Computed values

We ran HSE06 on AgAuIn2Se4 (Pc) and found that its calculated least direct gap is 1.66 eV.

We ran HSE06 on K₂Cu₄S₃ (P6₃/mcm, no. 193) and found that its calculated least direct gap is 1.08 eV.

We ran HSE06 on Tl₄BaSBr₄ (I4/m, no. 87) and found that its calculated least direct gap is 3.05 eV.

We ran PBE on MgBe₄CN₂ (R3̄m, no. 166) and found that its calculated least direct gap is 3.96 eV.

When KMnAs (P4/nmm, no. 129) is calculated with HSE06, the calculated least direct gap is 1.87 eV.

We ran PBE0 on CsOH (Pnma, no. 62) and found that its calculated least direct gap is 5.65 eV and its density is 3.95 g/cm³.

We ran HSE06 on K₃GaF₆ (Fm3̄m, no. 225) and found that its calculated least direct gap is 8.16 eV, its density is 2.96 g/cm³ and its energy above competing phases is 26 meV/atom.

We ran HSE06 on LiBF4 (I-42m) and found that its calculated least direct gap is 11.71 eV.

We ran HSEsol on NaAlSiS₄ (I4̄, no. 82) and found that its calculated least direct gap is 4.44 eV, its density is 2.08 g/cm³ and its energy above competing phases is 5 meV/atom.

When FeGaO₂F₂ (I4₁md, no. 109) is calculated with r²SCAN+U, the calculated least direct gap is 2.73 eV.

We ran HSE06 on CsHgSbS₃ (Cmc2₁, no. 36) and found that its calculated least direct gap is 2.39 eV.

We ran HSE06 on Rb₂PtP₂ (Cmcm, no. 63) and found that its calculated least direct gap is 1.56 eV.

We ran HSE06 on Tl₂HgI₄ (I4̄2m, no. 121) and found that its calculated least direct gap is 2.10 eV.

When TiSi5O12 (I222) is calculated with HSE06, the calculated least direct gap is 6.42 eV.

We ran r²SCAN+U on BiMnO₃ (Pnma, no. 62) and found that its calculated least direct gap is 0.41 eV. Experimentally, BiMnO3 (monoclinic distorted perovskite, C2/c) has a band gap of 0.9 eV (powder, soft X-ray emission and absorption).

When LiRuO₃ (R3c, no. 161) is calculated with r²SCAN+rVV10, the calculated least direct gap is 0.76 eV.

When Ac2SeF4 (R-3m) is calculated with r²SCANh, the calculated least direct gap is 4.87 eV, the density is 7.84 g/cm³ and the energy above competing phases is -19 meV/atom.

When Lu2H2SeI2 (Imm2) is calculated with HSE06, the calculated least direct gap is 2.20 eV.

We ran HSE06 on ZrSnF₆ (P2/c, no. 13) and found that its calculated least direct gap is 5.03 eV and its calculated band gap with spin-orbit coupling is 4.99 eV.

We ran r²SCAN+rVV10 on PtI₂ (C2/m, no. 12) and found that its calculated least direct gap is 1.23 eV.

We ran HSE06 on CaSiF₆ (R3, no. 146) and found that its calculated least direct gap is 10.35 eV.

When K₂Ta₂WO₉ (Cm, no. 8) is calculated with HSE06, the calculated least direct gap is 3.50 eV and the calculated band gap with spin-orbit coupling is 3.16 eV.

We ran HSE06 on CsNaHgTe₂ (I4̄m2, no. 119) and found that its calculated least direct gap is 1.13 eV.

When V2WO8 (C2) is calculated with r²SCANh, the calculated least direct gap is 2.49 eV and the density is 5.03 g/cm³.

We ran HSE06 on Tc₅ZnGa₃Si₆ (C2, no. 5) and found that its calculated least direct gap is 1.17 eV.

When Cs₂UO₄ (I4/mmm, no. 139) is calculated with HSE06, the calculated least direct gap is 3.80 eV.

When Sr₃SbBO₃ (P6₃/mmc, no. 194) is calculated with HSE06, the calculated least direct gap is 3.03 eV.

When multilayer Ti₂CO₂ MXene is calculated with HSE06, the calculated least direct gap is 1.40 eV.

When TlLuF₄ (Pnma, no. 62) is calculated with HSE06, the calculated least direct gap is 3.88 eV, the calculated band gap with spin-orbit coupling is 3.73 eV, the density is 8.17 g/cm³ and the energy above competing phases is 33 meV/atom.

When LiMg₃GaO₅ (Cm, no. 8) is calculated with HSE06, the calculated least direct gap is 5.89 eV and the density is 4.23 g/cm³.

When Mo₂BrF₅ (I4₁md, no. 109) is calculated with r²SCAN+U, the calculated least direct gap is 3.62 eV.

We ran r2SCAN on Be₆Nb₂VN₉ (P1, no. 1) and found that its calculated least direct gap is 2.39 eV.